PET-OMAD-S (machine-learned potential) predicts that B2 AuZn (Pm-3m, cubic) has an average linear CTE at 300 K of 22.94 ×10⁻⁶ K⁻¹, a Grüneisen constant γ at 300 K of 3.385, a Cp(300 K) of 52.08 J/(mol K) and a S(298.15 K) of 94.66 J/(mol K). Measurements on it find a linear thermal expansion coefficient of 16.4 10⁻⁶/K (293 K) and a heat capacity of 52.6 J/(mol K) (298 K).
PBEsol predicts that bcc rubidium (Rb) (remark: doubtful) has an average linear CTE at 300 K of 69.47 ×10⁻⁶ K⁻¹, a Grüneisen constant γ at 300 K of 1.249, a Cp(300 K) of 27.52 J/(mol K) and a S(298.15 K) of 74.66 J/(mol K). In the lab, Rb (Im-3m) shows a linear thermal expansion coefficient of 90 10⁻⁶/K (293 K), a Grüneisen parameter of 1.26 (295 K, from the measured piston-displacement P-V-T equation of state), a heat capacity of 31.1 J/(mol K) (298.15 K, evaluated compilation) and a standard entropy of 76.8 J/(mol K) (298.15 K, evaluated compilation).
PET-OMAD-S (machine-learned potential) gives antifluorite Mg2Sn (Fm-3m) an average linear CTE at 300 K of 17.18 ×10⁻⁶ K⁻¹, a Grüneisen constant γ at 300 K of 1.424, a Cp(300 K) of 72.54 J/(mol K) and a S(298.15 K) of 108.12 J/(mol K). When it is measured, the linear thermal expansion coefficient is 16 10⁻⁶/K (300 K), the Grüneisen parameter is 1.27 (high-temperature value, thermal expansion), the heat capacity is 72.5 J/(mol K) (300 K) and the standard entropy is 101.5 J/(mol K) (298 K).
PET-OMAD-S (machine-learned potential) gives β-tin telluride (SnTe) an average linear CTE at 300 K of 15.81 ×10⁻⁶ K⁻¹, a Grüneisen constant γ at 300 K of 1.562, a Cp(300 K) of 50.30 J/(mol K) and a S(298.15 K) of 99.94 J/(mol K). In experiments on it, the linear thermal expansion coefficient is 21 10⁻⁶/K (cubic, 270 K), the heat capacity is 12.422 cal/(mol K) (298 K) and the standard entropy is 101 J/(mol K) (298 K).
PBEsol predicts that K (Im-3m) (remark: doubtful) has an average linear CTE at 300 K of 62.98 ×10⁻⁶ K⁻¹, a Grüneisen constant γ at 300 K of 1.191, a Cp(300 K) of 27.05 J/(mol K) and a S(298.15 K) of 62.08 J/(mol K). Experimentally, K (Im-3m) has a linear thermal expansion coefficient of 83 10⁻⁶/K (at STP), a Grüneisen parameter of 1.34 (293 K, from expansion), a heat capacity of 29.16 J/(mol K) (298 K) and a standard entropy of 64.2 J/(mol K) (298 K).
PBEsol predicts that indium arsenide (InAs) has an average linear CTE at 300 K of 5.031 ×10⁻⁶ K⁻¹, a Grüneisen constant γ at 300 K of 0.602, a Cp(300 K) of 47.70 J/(mol K) and a S(298.15 K) of 78.30 J/(mol K). Experimentally, it has a linear thermal expansion coefficient of 4.5 10⁻⁶/K (zincblende, 300 K), a Grüneisen parameter of 0.57 (high-temperature value, thermal expansion), a heat capacity of 47.8 J/(mol K) (single crystal, 298 K) and a standard entropy of 75.701 J/(mol K) (298 K).
PBEsol predicts that B2 CaCd (Pm-3m, cubic) has an average linear CTE at 300 K of 20.73 ×10⁻⁶ K⁻¹, a Grüneisen constant γ at 300 K of 1.466, a Cp(300 K) of 50.78 J/(mol K) and a S(298.15 K) of 89.80 J/(mol K).
PBEsol gives HfNbC2 (P4/mmm, tetragonal) an average linear CTE at 300 K of 5.585 ×10⁻⁶ K⁻¹, a Grüneisen constant γ at 300 K of 1.794, a Cp(300 K) of 75.48 J/(mol K) and a S(298.15 K) of 73.28 J/(mol K).
PBEsol predicts that sodium hydride (NaH) (Fm-3m, cubic) (remark: doubtful) has an average linear CTE at 300 K of 34.86 ×10⁻⁶ K⁻¹, a Grüneisen constant γ at 300 K of 1.224, a Cp(300 K) of 35.58 J/(mol K) and a S(298.15 K) of 37.98 J/(mol K). In the lab, it shows a linear thermal expansion coefficient of 64 10⁻⁶/K (300 to 673 K), a heat capacity of 36.39 J/(mol K) (298 K) and a standard entropy of 40 J/(mol K) (298.15 K, evaluated compilation).
PBEsol predicts that Au2Al3Ga (Pn-3m) has an average linear CTE at 300 K of 11.29 ×10⁻⁶ K⁻¹, a Grüneisen constant γ at 300 K of 1.751, a Cp(300 K) of 142.56 J/(mol K) and a S(298.15 K) of 196.14 J/(mol K).
LDA gives lithium fluoride (LiF) an average linear CTE at 300 K of 27.51 ×10⁻⁶ K⁻¹, a Grüneisen constant γ at 300 K of 1.647, a Cp(300 K) of 40.88 J/(mol K) and a S(298.15 K) of 32.42 J/(mol K). Experiment gives LiF (Fm-3m) a linear thermal expansion coefficient of 35.5 10⁻⁶/K (NaCl structure, 300 K, X-ray diffraction), a Grüneisen parameter of 1.6 (rock salt, single crystal, 300 K, from expansion, bulk modulus and heat capacity), a heat capacity of 42 J/(mol K) (single crystal, at 273 or 293 K) and a standard entropy of 8.6 cal/(mol K) (298 K).
PBEsol gives Ta3NbC4 (Pm-3m, cubic) an average linear CTE at 300 K of 5.206 ×10⁻⁶ K⁻¹, a Grüneisen constant γ at 300 K of 1.906, a Cp(300 K) of 148.72 J/(mol K) and a S(298.15 K) of 155.60 J/(mol K).
PBEsol gives NbAsP (Cm) an average linear CTE at 300 K of 6.111 ×10⁻⁶ K⁻¹, a Grüneisen constant γ at 300 K of 1.247, a Cp(300 K) of 67.17 J/(mol K) and a S(298.15 K) of 74.04 J/(mol K).
PBEsol gives B2 IrAl (Pm-3m) an average linear CTE at 300 K of 7.702 ×10⁻⁶ K⁻¹, a Grüneisen constant γ at 300 K of 2.071, a Cp(300 K) of 45.42 J/(mol K) and a S(298.15 K) of 54.48 J/(mol K).
LDA predicts that rock-salt lead sulfide (PbS) (P = 3 GPa) has an average linear CTE at 300 K of 11.86 ×10⁻⁶ K⁻¹, a Grüneisen constant γ at 300 K of 1.676, a Cp(300 K) of 48.74 J/(mol K) and a S(298.15 K) of 82.76 J/(mol K). In the lab, PbS (Fm-3m) at ambient pressure shows a linear thermal expansion coefficient of 20.3 10⁻⁶/K (300 K), a Grüneisen parameter of 1.94 (298 K, from measured expansion, compressibility, heat capacity), a heat capacity of 11.83 cal/(mol K) (298 K) and a standard entropy of 91.2 J/(mol K) (298.15 K, evaluated compilation).
PBEsol predicts that Ba3PbF8 (Pm-3m, cubic) has an average linear CTE at 300 K of 20.88 ×10⁻⁶ K⁻¹, a Grüneisen constant γ at 300 K of 1.997, a Cp(300 K) of 290.4 J/(mol K) and a S(298.15 K) of 398.3 J/(mol K).
PBEsol predicts that Zr3TiO8 (C222, orthorhombic) has an average linear CTE at 300 K of 1.254 ×10⁻⁶ K⁻¹, a Grüneisen constant γ at 300 K of 0.292, a Cp(300 K) of 228.8 J/(mol K) and a S(298.15 K) of 226.3 J/(mol K).
LDA predicts that NbMo (Pm-3m, cubic) has an average linear CTE at 300 K of 5.233 ×10⁻⁶ K⁻¹, a Grüneisen constant γ at 300 K of 1.567, a Cp(300 K) of 47.42 J/(mol K) and a S(298.15 K) of 57.36 J/(mol K).
PBEsol gives rock-salt strontium telluride (SrTe) an average linear CTE at 300 K of 15.29 ×10⁻⁶ K⁻¹, a Grüneisen constant γ at 300 K of 1.458, a Cp(300 K) of 49.92 J/(mol K) and a S(298.15 K) of 91.74 J/(mol K).
PBEsol gives Ta3TiC4 (Pm-3m, cubic) an average linear CTE at 300 K of 5.066 ×10⁻⁶ K⁻¹, a Grüneisen constant γ at 300 K of 1.786, a Cp(300 K) of 145.92 J/(mol K) and a S(298.15 K) of 143.44 J/(mol K).
PET-OMAD-S (machine-learned potential) gives NbV2B6 (R-3m) an average linear CTE at 300 K of 5.734 ×10⁻⁶ K⁻¹, a Grüneisen constant γ at 300 K of 1.349, a Cp(300 K) of 142.38 J/(mol K) and a S(298.15 K) of 109.26 J/(mol K).
PET-OMAD-S (machine-learned potential) gives Zr3InN4 (Pm-3m, cubic) an average linear CTE at 300 K of 7.184 ×10⁻⁶ K⁻¹, a Grüneisen constant γ at 300 K of 1.702, a Cp(300 K) of 163.92 J/(mol K) and a S(298.15 K) of 165.52 J/(mol K).
PET-OMAD-S (machine-learned potential) predicts that Al2SbAs (P-4m2, tetragonal) has an average linear CTE at 300 K of 3.452 ×10⁻⁶ K⁻¹, a Grüneisen constant γ at 300 K of 0.414, a Cp(300 K) of 90.12 J/(mol K) and a S(298.15 K) of 122.40 J/(mol K).
PBEsol predicts that yttrium phosphide (YP) (Fm-3m, cubic) has an average linear CTE at 300 K of 8.945 ×10⁻⁶ K⁻¹, a Grüneisen constant γ at 300 K of 1.425, a Cp(300 K) of 46.24 J/(mol K) and a S(298.15 K) of 55.64 J/(mol K).